crystal & space group & experimental value & method & bulk modulus B0 [GPa] \\
\hline
C2S & P21/c & bulk modulus = 103 GPa (powder) & DFT-r2SCAN & 96 \\